Computed values

[DFT-PBEsol] rock salt BrRb (Fm3̄m, #225), at 4.5 GPa (remark: doubtful): mean linear thermal expansivity at 300 K = 13.43 ppm/K, mode-averaged Grüneisen parameter at T = 300 K = 1.140 [experiment: BrRb (Fm-3m) at ambient pressure: Grüneisen parameter = 1.47 (300 K); BrRb (NaCl structure, Fm-3m) at ambient pressure: linear thermal expansion coefficient = 36.9 10⁻⁶/K (300 K, X-ray)]
[DFT (r2SCAN)] rock salt CNb: D(E) averaged from about 0.2 eV below to about 0.2 eV above EF = 0.346 states/eV per atom, average Fermi velocity = 8.593 10⁵ m/s
[revTPSS] rock salt INa: mean atomic volume = 34.1 Å³/atom [experiment: volume = 33.90 Å³/atom (diffraction)]
[r2SCAN+U] KO₃V (Pbcm, #57): theoretical density = 2.93 g/cc, energy above the convex hull of competing phases = -18 meV atom⁻¹ [experiment: density = 2.9 g/cm³ (orthorhombic, directly measured)]
[DFT-PBE] BiCu₂LaS₄ (P1̄, #2): enthalpy of formation = -0.84 eV atom⁻¹
[rSCAN] PdRu₃ (Pm3̄m, #221) (remark: doubtful: it includes the strain energy of another functional's geometry): enthalpy of mixing ΔH_mix with respect to pure Fm3̄m palladium and Fm3̄m ruthenium = 156.0 meV atom⁻¹
[PBE+D3(BJ)] CdO₄Sn₃ (Amm2, #38), 2D sheet, 2 layers: energy of cleavage = 0.66 J/m^2
[DFT (r2SCAN)] BaNNi (Cmcm, #63): enthalpy of formation = -0.56 eV atom⁻¹
[r2SCAN+rVV10] B₂Se₄Zn (I4̄, #82): theoretical density = 5.18 g/cc, energy above the convex hull of competing phases = 33 meV atom⁻¹, atomisation energy per atom = 3.93 eV atom⁻¹
[DFT (r2SCAN)] AgLaSe₂ (P4̄2₁m, #113): magnetic moment = 0.00 μB per atom
[Stillinger-Weber (force field)] HgS₃Zn₂ (P3m1, #156): stiffness matrix element C44 = 22.01 GPa, ν (Hill average) = 0.357, longitudinal wave speed cL in a polycrystal = 4.702 km s⁻¹, transverse sound velocity vt of the polycrystalline aggregate = 2.215 km s⁻¹, elastic Debye temperature θD = 267.0 K
[r2SCAN+rVV10] LiCaC2N (Cm): theoretical V(dE_g/dV) = 0.66 eV, band gap pressure coefficient = -8.7 meV per GPa, theoretical direct-gap volume deformation potential aV = -0.70 eV